Calculations on CoRuGa2 [P4/mmm] with r2SCAN yield an energy above hull of 57 meV/atom, a cohesive energy of 4.45 eV/atom, a states at Fermi level of 0.29 per eV per atom, an unenhanced Sommerfeld coefficient of 2.72 mJ/(mol K²) and a density of 9.77 g/cm³.
Calculations on orthorhombic NbW$_{2}$ [Cmmm] with PBEsol+DMFT yield an electronic heat capacity coefficient γ of 3.030 mJ/(mol K²).
With r2SCAN+rVV10, we obtain for hexagonal lanthanum monoiodide (LaI) [P6$_{3}$/mmc] an isochoric heat capacity (50 K) of 27.4 J/(mol K), an isochoric heat capacity (100 K) of 42.4 J/(mol K), an isochoric heat capacity (200 K) of 47.8 J/(mol K), an isochoric heat capacity (298 K) of 49.0 J/(mol K), an isochoric heat capacity (600 K) of 49.6 J/(mol K) and an isochoric heat capacity (1000 K) of 49.8 J/(mol K).
Calculations on La5YGa6 [Cmmm] with r2SCAN yield an energy above hull of 78 meV/atom, a cohesive energy of 4.03 eV/atom, a states at Fermi level of 0.43 per eV per atom, an unenhanced Sommerfeld coefficient of 12.0 mJ/(mol K²) and a density of 6.37 g/cm³.
With r2SCAN, we obtain for hexagonal CaMn$_{6}$As$_{4}$ [P$\bar{6}$m2] an energy above hull of 92 meV/atom, a cohesive energy of 3.52 eV/atom, a states at Fermi level of 0.10 per eV per atom, an unenhanced Sommerfeld coefficient of 2.5 mJ/(mol K²) and a density of 5.85 g/cm³.
With r2SCAN+rVV10, we obtain for monoclinic KEu$_{4}$S$_{5}$ [C2/m] an energy above hull of 0.0 meV/atom, a cohesive energy of 4.91 eV/atom, a states at Fermi level of 1.13 per eV per atom, an unenhanced Sommerfeld coefficient of 26.5 mJ/(mol K²) and a density of 5.22 g/cm³.
With r2SCAN, we obtain for NpAm2N4 [Pbam] an energy above hull of 0.0 meV/atom, a cohesive energy of 5.33 eV/atom, a states at Fermi level of 0.26 per eV per atom, an unenhanced Sommerfeld coefficient of 4.34 mJ/(mol K²), a density of 12.52 g/cm³ and a formation energy with spin-orbit coupling of -1.389 eV/atom.
Calculations on tetragonal LaRuIrGa$_{2}$ [I$\bar{4}$m2] with PBEsol+DMFT yield an electronic heat capacity coefficient γ of 5.280 mJ/(mol K²).
With r2SCAN+rVV10, we obtain for monoclinic Sn$_{5}$TeSe$_{4}$ [C2/m] an energy above hull of 40 meV/atom, a cohesive energy of 3.46 eV/atom, a states at Fermi level of 0.006 per eV per atom, an unenhanced Sommerfeld coefficient of 0.13 mJ/(mol K²), a density of 6.21 g/cm³ and a formation energy with spin-orbit coupling of -0.388 eV/atom.
With r2SCAN, quasi-harmonic to first order, at constant pressure, with the electrons' part, if any, we obtain for defect chalcopyrite manganese gallium sulfide (MnGa2S4) a heat capacity at constant pressure at 300 K by r2SCAN of 156.8 J/(mol K).
With r2SCAN, we obtain for rhombohedral Pd$_{3}$Au$_{3}$In [R$\bar{3}$m] an energy above hull of 95 meV/atom, a cohesive energy of 3.79 eV/atom, a states at Fermi level of 0.27 per eV per atom, an unenhanced Sommerfeld coefficient of 4.48 mJ/(mol K²), a density of 13.37 g/cm³ and a formation energy with spin-orbit coupling of -0.221 eV/atom.
Calculations on Nb3Fe [Fm-3m] with PBEsol+DMFT yield an electronic heat capacity coefficient γ of 8.396 mJ/(mol K²).
Calculations on hexagonal MoNiAl [P$\bar{6}$m2] with PBEsol+DMFT yield an electronic heat capacity coefficient γ of 12.774 mJ/(mol K²).
With r2SCAN, we obtain for hexagonal strontia (SrO) [P6$_{3}$/mmc] a lowest optical phonon at the zone centre (negative if imaginary) of 123.0 cm⁻¹, a mean linear thermal expansion coefficient at 300 K of 9.431 10⁻⁶/K, a thermal expansion coefficient across the c axis at 300 K of 7.697 10⁻⁶/K, a thermal expansion coefficient along the c axis at 300 K of 12.90 10⁻⁶/K, a mean Grüneisen parameter at 300 K of 1.186 and a heat capacity at constant pressure at 300 K of 44.62 J/(mol K). In experiments on SrO (Fm-3m), the linear thermal expansion coefficient is 13.9 10⁻⁶/K (293 to 1473 K), the Grüneisen parameter is 1.74 and the heat capacity is 45 J/(mol K) (298.15 K, evaluated compilation). In experiments on SrO (NaCl type, Fm-3m), the linear thermal expansion coefficient is 13.7 10⁻⁶/K (273 to 573 K). In experiments on SrO (cubic, Fm-3m), the linear thermal expansion coefficient is 13.95 10⁻⁶/K (298 to 1473 K).
With r2SCAN, we obtain for orthorhombic Ca$_{2}$Ir$_{2}$Zn [Immm] an energy above hull of 25 meV/atom, a cohesive energy of 4.47 eV/atom, a states at Fermi level of 0.44 per eV per atom, an unenhanced Sommerfeld coefficient of 5.15 mJ/(mol K²), a density of 8.62 g/cm³ and a formation energy with spin-orbit coupling of -0.488 eV/atom.
With r2SCAN+rVV10, we obtain for Ba4GaBr3 [P2/c] an energy above hull of 26 meV/atom, a cohesive energy of 3.60 eV/atom, a states at Fermi level of 0.49 per eV per atom, an unenhanced Sommerfeld coefficient of 9.28 mJ/(mol K²) and a density of 4.67 g/cm³.